Simulation summary

CdIn2GeN4 (I-42m) by r2SCAN → C_V at 50 K 33.6 J/(mol K), C_V at 100 K 71.2 J/(mol K), C_V at 200 K 120.8 J/(mol K), C_V at 298 K 151.2 J/(mol K), C_V at 600 K 184.0 J/(mol K), C_V at 1000 K 193.6 J/(mol K)
La3PTe2 (Immm, orthorhombic) by r2SCAN+rVV10 → ΔE_hull 23 meV per atom, cohesion energy 5.41 eV per atom, N(E_F) 0.48 per eV per atom, band-structure Sommerfeld coefficient γ_band 6.78 mJ/(mol K²), ρ 6.16 g/cm³, SOC-corrected formation energy -1.866 eV per atom
CrRhGeO6 (P42nm, tetragonal) by r2SCAN+U → vibrational entropy at 50 K 2.7 J/(mol K), vibrational entropy at 100 K 18.9 J/(mol K), vibrational entropy at 200 K 72.0 J/(mol K), vibrational entropy at 298 K 126.0 J/(mol K), vibrational entropy at 600 K 253.8 J/(mol K), vibrational entropy at 1000 K 361.8 J/(mol K)
Sc2Si (Pnma, orthorhombic) by r2SCAN, quasi-harmonic to first order, at constant pressure, with the electrons' part, if any → constant-pressure heat capacity C_p at 300 K computed with the r2SCAN functional 70.5 J/(mol K)
CrPd9In2 (P4/mmm, tetragonal) by r2SCAN → ΔE_hull 19 meV per atom, cohesion energy 4.14 eV per atom, N(E_F) 0.77 per eV per atom, band-structure Sommerfeld coefficient γ_band 21.7 mJ/(mol K²), ρ 11.03 g/cm³
Ca4Ge5Si2 (P2/m) by r2SCAN → ΔE_hull 67 meV per atom, cohesion energy 3.87 eV per atom, N(E_F) 0.37 per eV per atom, band-structure Sommerfeld coefficient γ_band 9.6 mJ/(mol K²), ρ 3.92 g/cm³
ZnVO3 (Cmcm, orthorhombic) by r2SCAN+U → vibrational entropy at 50 K 7.0 J/(mol K), vibrational entropy at 100 K 25.5 J/(mol K), vibrational entropy at 200 K 65.0 J/(mol K), vibrational entropy at 298 K 99.0 J/(mol K), vibrational entropy at 600 K 173.0 J/(mol K), vibrational entropy at 1000 K 233.0 J/(mol K)
CaY3Pt8 (P3m1, trigonal) by r2SCAN → ΔE_hull 87 meV per atom, cohesion energy 6.07 eV per atom, N(E_F) 0.54 per eV per atom, band-structure Sommerfeld coefficient γ_band 15.4 mJ/(mol K²), ρ 13.8 g/cm³, SOC-corrected formation energy -1.064 eV per atom
C14 CaAl2 (P63/mmc) by r2SCAN → ΔE_hull 16 meV per atom, cohesion energy 3.44 eV per atom, N(E_F) 0.44 per eV per atom, band-structure Sommerfeld coefficient γ_band 3.12 mJ/(mol K²), ρ 2.45 g/cm³; vs lab value: CaAl2 (Fd-3m): density 2.405 g/cm³ (X-ray density)
La2Rh4Ge3Bi (P-4m2, tetragonal) by r2SCAN → ΔE_hull 113 meV per atom, cohesion energy 5.18 eV per atom, N(E_F) 0.46 per eV per atom, band-structure Sommerfeld coefficient γ_band 10.9 mJ/(mol K²), ρ 9.38 g/cm³, SOC-corrected formation energy -0.808 eV per atom
A15 V3Pd by PBEsol → average linear thermal expansion coefficient at 300 K 7.437 10⁻⁶/K, mean Gruneisen parameter ⟨γ⟩ (300 K) 1.618, C_p at 300 K 97.16 J/(mol K), entropy at 298.15 K 117.28 J/(mol K)
FeSiB (C2/m, monoclinic) by r2SCAN, quasi-harmonic to first order, at constant pressure, with the electrons' part, if any → constant-pressure heat capacity C_p at 300 K computed with the r2SCAN functional 54.9 J/(mol K)
VIn4 (Im-3m) by PBEsol+DMFT → coefficient of the T-linear term in the electronic heat capacity 26.810 mJ/(mol K²)
CaYPd2Al4 (Amm2) by r2SCAN → ΔE_hull 12 meV per atom, cohesion energy 4.36 eV per atom, N(E_F) 0.46 per eV per atom, band-structure Sommerfeld coefficient γ_band 8.72 mJ/(mol K²), ρ 4.81 g/cm³
W2SiP (P4mm, tetragonal) by r2SCAN → ΔE_hull 83 meV per atom, cohesion energy 6.25 eV per atom, N(E_F) 0.27 per eV per atom, band-structure Sommerfeld coefficient γ_band 2.60 mJ/(mol K²), ρ 12.76 g/cm³, SOC-corrected formation energy -0.226 eV per atom
K4ZnAs2 (R-3m) by r2SCAN+rVV10 → vibrational entropy at 50 K 55.3 J/(mol K), vibrational entropy at 100 K 136.5 J/(mol K), vibrational entropy at 200 K 242.9 J/(mol K), vibrational entropy at 298 K 310.1 J/(mol K), vibrational entropy at 600 K 429.8 J/(mol K), vibrational entropy at 1000 K 518.7 J/(mol K)
La2Ru3Pt (R-3m, rhombohedral), constrained to the La2Ru3Co lattice by PBEsol+DMFT → coefficient of the T-linear term in the electronic heat capacity 11.400 mJ/(mol K²)
PbSnSe2 (R-3m, rhombohedral) by r2SCAN+rVV10, quasi-harmonic to first order, at constant pressure, with the electrons' part, if any → constant-pressure heat capacity C_p at 300 K computed with the r2SCAN functional 105.2 J/(mol K)
silver subfluoride (Ag2F) (P-3m1) by PBEsol with the coupling to phonons → Sommerfeld constant γ 1.08 mJ/(mol K²); vs lab value: Sommerfeld coefficient 0.621 mJ/(mol K²)
MgRhSb (Pnma, orthorhombic) by r2SCAN → ΔE_hull 88 meV per atom, cohesion energy 3.75 eV per atom, N(E_F) 0.54 per eV per atom, band-structure Sommerfeld coefficient γ_band 3.81 mJ/(mol K²), ρ 7.12 g/cm³, SOC-corrected formation energy -0.513 eV per atom
amorphous Si90C10 at 2.368 g/cm³ by r2SCAN+rVV10 (remark: a learned potential made the glass) → vibrational entropy at 300 K 2.26 k_B per atom, E_ZPE 65.6 meV per atom
MgB7 (Imma) by r2SCAN → vibrational entropy at 50 K 1.6 J/(mol K), vibrational entropy at 100 K 8.8 J/(mol K), vibrational entropy at 200 K 32.0 J/(mol K), vibrational entropy at 298 K 62.4 J/(mol K), vibrational entropy at 600 K 155.2 J/(mol K), vibrational entropy at 1000 K 244.0 J/(mol K)
Ca2Mg17 (R-3m, rhombohedral) by r2SCAN → ΔE_hull 14 meV per atom, cohesion energy 1.78 eV per atom, N(E_F) 0.44 per eV per atom, band-structure Sommerfeld coefficient γ_band 19.8 mJ/(mol K²), ρ 1.73 g/cm³
HgWO4 (C2/c, monoclinic) by r2SCAN → C_V at 50 K 32.4 J/(mol K), C_V at 100 K 61.2 J/(mol K), C_V at 200 K 94.8 J/(mol K), C_V at 298 K 114.0 J/(mol K), C_V at 600 K 137.4 J/(mol K), C_V at 1000 K 144.6 J/(mol K)